r²SCAN run on Ca2NiPt3 (space group R-3m, #166) finished: mean atomic volume = 17.7 Å3/atom
r2SCAN+rVV10 run on Ag2HgCl4 (space group Cmmm) finished: mean atomic volume = 23.5 Å3/atom
r²SCAN run on Ba2NiCuAs2 (space group P-6m2, #187) finished: mean atomic volume = 24.5 Å3/atom
HSE06+D3 run on TeSe2 (space group P-3m1, #164) finished: mean atomic volume = 25.3 Å3/atom
MACE-MPA-0 (machine-learned potential) run on Cu3TaS3Te (space group R3m), +1% uniaxial strain along [1-100] finished: mean atomic volume = 23.0 Å3/atom
r²SCAN run on VWCr (space group Cmcm, #63) finished: mean atomic volume = 13.5 Å3/atom
r2SCAN+D3(BJ) run on ordered HfS1.5Se0.5 (space group C2/m, #12) finished: mean atomic volume = 23.7 Å3/atom
r²SCAN run on MgFeIn4 (space group Pmma) finished: mean atomic volume = 22.1 Å3/atom
HSE06 run on TaNb2AsP2 (space group Imm2, #44) finished: mean atomic volume = 16.2 Å3/atom
r²SCAN run on ScZrNi4Ga2 (space group P-6m2, #187) finished: mean atomic volume = 14.3 Å3/atom
r²SCAN run on Sr5GaGe2 (space group I4/mcm, #140) finished: mean atomic volume = 34.1 Å3/atom
r²SCAN run on wurtzite HgS (space group P63mc) finished: mean atomic volume = 26.1 Å3/atom; vs observed: HgS (F-43m): volume 25.05 Å³/atom (diffraction)
MACE-MPA-0+D3(BJ) (machine-learned potential) run on In2AlGaSe3Te (space group Pm, #6) finished: mean atomic volume = 28.7 Å3/atom
r²SCAN run on Ir2FeGa (space group Cmcm, #63) finished: mean atomic volume = 13.6 Å3/atom
r²SCAN run on MgZnRhO4 (space group Imma, #74) finished: mean atomic volume = 10.7 Å3/atom
r2SCAN+rVV10 run on Fe3As2 (space group P-6m2, #187) finished: mean atomic volume = 14.1 Å3/atom
r²SCAN run on Mg2Ga6Al (space group Amm2) finished: mean atomic volume = 18.2 Å3/atom
r2SCAN+U run on TmCrTeO6 (space group P-31c) finished: mean atomic volume = 11.9 Å3/atom
r2SCAN+rVV10 run on SrPdBr4 (space group I-4m2) finished: mean atomic volume = 32.4 Å3/atom
r²SCAN run on Ni5Ge (space group Cmmm, #65) finished: mean atomic volume = 10.9 Å3/atom
r2SCAN+rVV10 run on Rb2AgCmBr6 (space group Fm-3m, #225) finished: mean atomic volume = 35.2 Å3/atom
r²SCAN run on SrPbBr4 (space group P4/mmm) finished: mean atomic volume = 33.6 Å3/atom
r2SCAN+U run on Fr2TiF6 (space group P-3m1, #164) finished: mean atomic volume = 19.6 Å3/atom
HISS run on SrRh2SiGe (space group I4mm, #107) finished: mean atomic volume = 18.2 Å3/atom
PBEsol run on α-diniobium carbide (space group Pnma, #62) finished: mean atomic volume = 13.8 Å3/atom
r²SCAN run on ordered Ba0.5Sr0.5La (space group P4mm, #99) finished: mean atomic volume = 48.0 Å3/atom
r²SCAN run on alpha-tin monosulfide finished: mean atomic volume = 25.5 Å3/atom; vs observed: volume 24.19 Å³/atom (diffraction)
WC run on ScCdNi4 (space group F-43m), +2% uniaxial strain along [001] finished: mean atomic volume = 13.1 Å3/atom
r²SCAN run on La3Pt4Zn4 (space group Immm) finished: mean atomic volume = 20.4 Å3/atom
r²SCAN run on spinel magnesium indium oxide finished: mean atomic volume = 12.8 Å3/atom
r²SCAN run on Sc3TiRu4 (space group R-3m, #166) finished: mean atomic volume = 15.8 Å3/atom
vdW-DF3-opt1 run on Y3N2 (space group R-3m) finished: mean atomic volume = 18.1 Å3/atom